Calculated properties

r2SCAN+U predicts that NaCaMnO<sub>4</sub> (No. 43) (remark: the magnetic order is undecided) has a total magnetic moment per atom of 0.29 μB/atom.
DFT (PBE) predicts that Sr4SeS3 (Pm-3m) has a hole conductivity effective mass (directional harmonic mean) of 0.467 m0.
HSE06 hybrid DFT gives Na<sub>2</sub>Cu<sub>2</sub>ZnTe<sub>3</sub> (No. 186) a calculated energy band gap of 1.23 eV.
r2SCAN meta-GGA gives Rb<sub>2</sub>NaOsO<sub>6</sub> (No. 9) (remark: the magnetic order is undecided) a largest local moment of 0.80 Bohr magnetons, a saturation magnetisation μ_0M_s of 0.08 T and an energy change from FM to the most stable non-FM ordering of 0.0 meV per magnetic atom.
r2SCAN meta-GGA predicts that CaSnF<sub>6</sub> (No. 63) has a total magnetic moment per atom of 0.00 μB/atom.
r2SCAN meta-GGA gives Cs<sub>2</sub>S<sub>2</sub>O<sub>3</sub>·H<sub>2</sub>O (No. 12) a r2SCAN high-frequency relative permittivity of 2.81.
DFT (PBEsol) predicts that hexagonal close-packed zinc (remark: doubtful: the k-mesh, or the interpolation on it, may be too coarse) has a volume per atom of 14.0 Å^3/atom. Experiment gives it a volume of 15.21 Å³/atom (diffraction).
r2SCAN meta-GGA predicts that CsRh<sub>2</sub>BiAs (No. 129) has a majority-minus-minority spin polarisation of the current of 0.0 %, a minimum plasma frequency over all directions of 0.87 eV, a largest principal value of the plasma frequency tensor of 3.64 eV, a bulk resistivity times mean free path, ρ<sub>0λ</sub> of 28.7 10⁻¹⁶ Ω m², a product of bulk resistivity and mean free path along the most favourable axis of 19.8 10⁻¹⁶ Ω m² and a ρ<sub>0λ</sub> along the worst transport axis of 270.6 10⁻¹⁶ Ω m².
HSE06 hybrid DFT predicts that 3R-copper aluminum oxide has a calculated E<sub>g</sub> (direct) of 4.00 eV, a ρ<sub>calc</sub> of 5.11 g cm⁻³ and an energy above the convex hull of competing phases of -35 meV atom⁻¹. In the lab, it shows a density of 5.06 g/cm³ (delafossite).
LAK predicts that Li<sub>7</sub>P<sub>5</sub> (No. 160) has a ρ<sub>calc</sub> of 1.66 g cm⁻³ and an energy above the convex hull of competing phases of 37 meV atom⁻¹.
r2SCAN meta-GGA gives MoRhGeAs (No. 11) a volume per atom of 15.8 Å^3/atom.
MACE-MPA-0+D3(BJ) (machine-learned potential) gives a 2D slab of Sn<sub>4</sub>S<sub>7</sub>Se (No. 8) (1L nanosheet) a cleavage energy E<sub>cl</sub> of 0.36 J m-2.
r2SCAN+rVV10 predicts that Ca<sub>5</sub>Sb<sub>2</sub>O<sub>2</sub> (No. 123) has a mean effective mass m* of the heavier charge carrier of 0.32 m0.
DFT (PBE) gives Al<sub>2</sub>PSb (No. 156) a volume per atom of 25.2 Å^3/atom.
WC predicts that ZrNiGe (No. 216) (cell parameters taken from TiNiGe) has a total magnetic moment per atom of 0.00 μB/atom.
r2SCAN meta-GGA predicts that LiFeS<sub>2</sub> (No. 33) has a ΔE<sub>f</sub> of -0.95 eV atom⁻¹.
r2SCAN+rVV10 predicts that Tl<sub>2</sub>FeGaO<sub>4</sub> (No. 82) has a calculated E<sub>g</sub> (direct) of 2.31 eV.
r2SCAN, for the best-conducting or the mean polarisation gives CaGeB (P-6m2) a photon energy for an interband contribution of 1 to the imaginary permittivity (light polarized along the best-conducting direction or polarization-averaged) of 1.04 eV.
HSE06 hybrid DFT gives rock-salt CsF (Fm-3m) a calculated E<sub>g</sub> (direct) of 7.49 eV.
MACE-MPA-0 (machine-learned potential) predicts that hexagonal lanthanum oxysulfide has a volume per atom of 19.9 Å^3/atom. In experiments on it, the volume is 19.70 Å³/atom (diffraction).
MACE-MPA-0 (machine-learned potential) predicts that MoPt (Pmma) (+2.25% biaxial strain in the (010) plane) has a ΔE vs. the undeformed cell of 24.93 meV atom⁻¹ and an average in-plane stress (tensile positive) of 11.05 GPa.
DFT (PBE) predicts that Y<sub>2</sub>Ta<sub>3</sub>C<sub>5</sub> (No. 166) has a ρ<sub>calc</sub> of 10.16 g cm⁻³, an energy above the convex hull of competing phases of -8 meV atom⁻¹, a cohesive energy of 7.74 eV atom⁻¹ and a total DOS at the Fermi energy of 0.28 per eV per atom.
HSE06 hybrid DFT gives LiCu<sub>3</sub>O<sub>2</sub> (No. 166) a ΔE<sub>f</sub> of -0.83 eV atom⁻¹.
r2SCAN+U gives Sr<sub>2</sub>Fe<sub>2</sub>O<sub>5</sub> (No. 139) a ρ<sub>calc</sub> of 5.04 g cm⁻³ and an energy above the convex hull of competing phases of 131 meV atom⁻¹.